Computed values

InCl3 in C2/m / r2SCAN+rVV10 shifted to the HSE06 gap / refractive index at long wavelengths: 1.82 / electronic permittivity: 3.33 / refractive index at 589 nm: 1.86 / birefringence at long wavelengths: 0.022 / birefringence at 589 nm: 0.024 / Abbe number: 35
AlB2-type CrB2, +1.5% isotropic strain within the (11-20) plane / DFT-r2SCAN / volume: 8.0 Å³ per atom [lab value: unstrained CrB2 (P6/mmm): volume 7.82 Å³/atom (diffraction)]
FeNiPt4 in Cmmm / DFT-r2SCAN / interband ε2 (3 eV): 13 / interband ε2 (5 eV): 6.1
Pt31GeS32 in Cm / r2SCANh / net moment: 0.00 μB per atom
PaTe2Br2 in C2/m / r2SCAN+rVV10 / field gradient Vzz (Br): 10.8 ×10²¹ V/m² / field gradient's asymmetry (Br): 0.99 / quadrupole coupling size (Br): 80.4 MHz / highest NQR line (Br): 46.3 MHz
Cu2NiAsO6 in C2/c / DFT-HSE06 / calculated least direct gap: 2.45 eV
α-InCl in P213 / revPBE+D3 / lattice constant a: 12.264 Å [lab value: a = 12.373 Å (β (yellow, cubic))]
MgAu8In2 in C2/m / DFT-r2SCAN / states at the Fermi level: 0.25 per eV per atom
FeTa2O6 in P42/mnm / DFT-HSE06 / calculated least direct gap: 2.54 eV / calculated band gap with spin-orbit coupling: 2.48 eV
SrPtSi in P213, p-type conduction / HSE06 with spin–orbit coupling / Seebeck coefficient at 600 K (doping 1e+18 per cm³): 13 μV/K / Seebeck coefficient at 600 K (doping 1e+19 per cm³): 13 μV/K / Seebeck coefficient at 600 K (doping 1e+20 per cm³): 13 μV/K / Seebeck coefficient at 600 K (doping 1e+21 per cm³): 14 μV/K
Na4Ce3NdS8 in R-3m / DFT-r2SCAN / electron mass (in the ab plane): 2.7 m_e / electron mass (along c): 1.9 m_e
Ba5SrGa4 in C2/m / DFT-r2SCAN / elastic constant (C44): 7.7 GPa / elastic constant (C55): 9.1 GPa / elastic constant (C66): 11.5 GPa / elastic constant (C15): -7.2 GPa / elastic constant (C25): 1.7 GPa / elastic constant (C35): -5.8 GPa
Zr4O5N2(100) surface in Fmm2 / DFT-r2SCAN / surface energy: 1.50 J/m²
P2O3 in P21 / DFT-HSE06 / calculated least direct gap: 4.25 eV / calculated band gap with spin-orbit coupling: 4.16 eV
Ag3Bi3ZrSe8 in R-3m / r2SCAN+rVV10 / energy of formation: -0.55 eV per atom
MgAl2GeN4 in I-42m / DD-RSH-CAM with spin-orbit coupling / calculated band gap: 5.45 eV
TaPd2–c-BN (001) interface / r2SCAN with HSE06 band edges (remark: this method failed its lab check) / electron barrier: 3.01 eV / hole barrier: 2.78 eV
half-Heusler LiCdP in F-43m / LAK / lattice constant a: 6.194 Å [lab value: a = 6.087 Å (experimental value quoted from Pearson's Handbook)]
Mg2RhIn5 in Cmcm / DFT-r2SCAN / absorption of a small sphere in water (400 to 700 nm): 9.7 μm²/μm³ / absorption of a small sphere in water (700 to 1350 nm): 2.4 μm²/μm³
CaAl2Te4 in I422, (100) surface, 4.0 Å film / sX-LDA / surface electron affinity: 3.63 eV
C8H10ClNO3 in P-1 / r2SCAN+rVV10 / shear modulus: 8.0 GPa / Young's modulus: 21.3 GPa / Poisson ratio: 0.32 / density: 1.56 g/cm³ / hydrostatic bulk modulus: 15.0 GPa / universal anisotropy index: 13
Ti2AlN on Ge(110) / r2SCAN with HSE06 band edges (remark: this method failed its lab check) / electron barrier: 0.31 eV / hole barrier: 0.35 eV
C49 HfGe2 / DFT-r2SCAN / states at Fermi level with spin-orbit coupling: 0.25 per eV per atom
PdTeSe2 in P2/c / DFT-r2SCAN / width of hyperbolic range: 0.00 eV / mean interband ε2 from 800 to 2500 nm: 40
Ba5Cd2Sb4O2(001) surface in C2/m, terminated by Cd over Sb, from the bulk band edges / r2SCAN+rVV10 / surface ionization energy: 3.87 eV
LaPd4Ga6 in P-6m2 / DFT-r2SCAN / shear modulus: 35.0 GPa / Young's modulus: 95.5 GPa / Poisson ratio: 0.37 / density: 8.60 g/cm³ / hydrostatic bulk modulus: 119 GPa / universal anisotropy index: 0.09
BaTaSbO6 in P312 / DFT-PBEsol / median energy of the optical transitions: 8.564 eV
InNbO3, neutral Nb vacancy in a sheet, 30-atom cell / DFT-PBEsol / electron affinity: 4.67 eV
Y3Lu5O4 in C2 / SevenNet-0 (machine-learned potential) / lowest optical phonon at the zone centre (negative if imaginary): 45.05 cm⁻¹
Ta4NbW3 in Pmmm / DFT-r2SCAN / interband ε2 (3 eV): 17 / interband ε2 (5 eV): 22
K2CaH3F in Immm, +0.5% isotropic strain within the (001) plane / HSE06+BSE / binding energy of the lowest direct exciton: 1.181 eV / energy of the lowest bright exciton: 3.325 eV / refractive index at 589 nm with excitons: 1.877
Ag2MgF8 in P21/c / DFT-HSE06 / calculated band gap: 3.19 eV